First-principles data

## Mn2RuZnN [P4/mmm, tetragonal], 99Ru Mössbauer spectroscopy
r2SCAN meta-GGA results
Ru isomer shift δ (vs. Ru metal): -0.54 mm/s
eQV_zz(Ru): -0.30 mm/s
zz component of the Ru electric-field-gradient tensor in its principal axis system: -3.92 ×10²¹ V/m²
η of the EFG at Ru: 0.00

## AgBi3O6 [P21/c, monoclinic]
r2SCAN meta-GGA results
E_hull: 38 meV atom⁻¹
cohesive energy E_c: 3.65 eV per atom
volumetric mass density: 9.30 g/cm³
formation energy with SOC: -0.841 eV per atom

## C6H6NO6PZn [P21/m, monoclinic]
r²SCAN+rVV10 results
volumetric mass density: 2.23 g/cm³

## IrRhCdPb [F-43m, cubic]
DFT (PBEsol) results
lowest ω_opt(Γ) (< 0 if imaginary): 107.6 cm^-1

## Mn2Ti3O8 [C2/m]
r²SCAN+U results
46 component of the elastic stiffness tensor in Voigt notation: -24.3 GPa

## epsilon-indium monoselenide [P-6m2, hexagonal], two-dimensional crystal, 2-layer stack
PBEsol+D3 results
surface EA: 4.6 eV
expt.: InSe (layered, R3m): surface electron affinity 4.45 eV (few layers)

## ScRh3P2 [C2/m]
r2SCAN meta-GGA results
volume-normalised absorption cross-section of a small spherical particle in water over 400–700 nm: 12 μm²/μm³
volume-normalised absorption cross-section of a small spherical particle in water over 700–1350 nm: 4.3 μm²/μm³

## BaAg5In [Pnma, orthorhombic], neutral Ba-site vacancy (VBa), Ba-rich regime
r2SCAN meta-GGA results
formation enthalpy: 2.7 eV

## C26H28CoN2O10 [P-1, triclinic]
r²SCAN+rVV10 results
VB1–VB2 splitting in the spin channel of the VBM: 0.08 eV
absolute energy difference between the majority- and minority-spin VBMs: 0.29 eV

## Ag7MgF12 [R-3]
r2SCAN meta-GGA results
modulus of elasticity in shear: 8.0 GPa
elastic modulus (E): 21.4 GPa
negative ratio of transverse to axial strain: 0.34
volumetric mass density: 4.11 g/cm³
bulk modulus B: 22.2 GPa
elastic anisotropy index Aᵁ: 0.75

## CrNiCo4Al2 [R-3m, rhombohedral]
DFT (PBEsol) results
v_t (polycrystal): 3.171 km/s
Debye temperature from elastic wave velocities: 475.6 K

## α-Ba2ZrF8
r2SCAN meta-GGA results
percentage of the positive CTE contribution offset by negative-Grüneisen modes at 300 K (r2SCAN): 1 %